Simulation summary

K4NiPdC4 [P-3m1] was studied in r2SCAN+rVV10, where its crystallographic density Dx equals 2.72 g/cm^3, its energy relative to the most stable decomposition products equals 54 meV atom⁻¹ and its cohesive energy of the solid equals 4.36 eV per atom. Within PBEsol, at 300 K with vibrations, NaPd2Si2 [I4/mmm] is found to have a PBEsol volume at room temperature including vibrational effects of 16.91 Å³ per atom. Cs2CuScCl6 [Fm-3m] was studied in r2SCAN+rVV10, where its magnetization M equals 0.00 Bohr magnetons per atom. Ti6HgIn [Pm-3] was studied in DFT-r2SCAN, where its magnetization M equals 0.00 Bohr magnetons per atom. MgIr2Zn [Fm-3m] was studied in a learned potential, at 300 K with vibrations, on a structure that the potential relaxed and DFT didn't, where its mean atomic volume at room temperature from a machine-learned force field with lattice vibrations equals 14.16 Å³ per atom. Within r2SCAN+U fit to orders, TiV2O4 [Fd-3m] (transition: Néel) is found to have a Weiss temperature θ from a fit to spin-configuration energies of -1216 K and a width of the magnon spectrum from mapping the energies of magnetic orders onto a spin model of 134 meV. Sb2OF4 [Imm2] was studied in r2SCAN+D3, where its magnetization M equals 0.00 Bohr magnetons per atom. InN (-1% uniaxial strain along [0001]) was studied in DFT-PBEsol, where its average lateral strain equals 0.286 %. lanarkite (Pb2SO5) was studied in DFT-PBEsol, where its lowest ω_opt(Γ) (< 0 if imaginary) equals 35.94 cm-1, its mean high-frequency relative permittivity equals 4.132 and its directionally averaged long-wavelength refractive index equals 2.033. In the lab, it shows a refractive index of 1.928 (visible-light mineral optics). Within DFT-PBEsol, rock-salt NaBr [Fm-3m] (at 8 GPa) is found to have a static dielectric constant of 4.7. Experiment gives NaBr (Fm-3m) at ambient pressure a static permittivity of 6.27 (298 K). CsSbO2 [C2/c] was studied in r2SCAN+rVV10, where its modulus of elasticity in shear equals 14 GPa and its modulus of elasticity in tension equals 37 GPa. PdSb2 [Pa-3] was studied in DFT-PBEsol (remark: without LO-TO splitting), where its highest optical phonon frequency at Γ equals 197 cm-1. Pt2Si3 [P6_3/mmc] was studied in DFT-r2SCAN, where its energy width of the hyperbolic regime equals 0.00 eV, its metric chroma (C*) equals 3, its color coordinate L* equals 71, its a* equals 3, its b* equals 2 and its plasma energy (minimum over polarisation directions) equals 4.94 eV. K2NiF4-type K2CoF4 was studied in r2SCAN+U, where its crystallographic density Dx equals 3.29 g/cm^3 and its energy relative to the most stable decomposition products equals -4 meV atom⁻¹. As measured, it has a density of 3.22 g/cm³. Within r2SCAN+rVV10, CuGaI2Br2 [C2] is found to have a magnetization M of 0.00 Bohr magnetons per atom. Within DFT-r2SCAN, bcc Zr is found to have a formation energy per atom of 0.13 eV per atom. DyTiO3Cl [C2/m] was studied in DFT-HSE06 (remark: 4f levels left out), where its calculated band gap Eg equals 4.93 eV. Cu2O2Cl [P2_1/m] was studied in DFT-r2SCAN, where its mean atomic volume equals 15.7 Å³ per atom. Within r2SCAN+rVV10, NaCaLaN2 [P3m1] is found to have a crystallographic density Dx of 4.53 g/cm^3, an energy relative to the most stable decomposition products of 99 meV atom⁻¹ and a cohesive energy of the solid of 4.33 eV per atom. AgAl6 [R-3] was studied in PET-MAD-S 1.6 (machine-learned potential) (remark: without LO-TO splitting), where its highest optical phonon frequency at Γ equals 323 cm-1. Within DFT-HSE06, SrMgH4 [Cmc2_1] is found to have a calculated smallest direct gap of 4.20 eV. CoAsP [P21] (-3.6% biaxial strain in the (001) plane, other dimensions held) was studied in DFT-PBEsol, where its calculated band gap Eg equals 0.44 eV. Within DFT (LDA), Si2N2O [Cmc2_1] (at 12 GPa) is found to have an electron effective mass of 0.48 m_e. Ba3GeO5 [I4/mcm] was studied in DFT-PBE, where its mean atomic volume equals 17.8 Å³ per atom.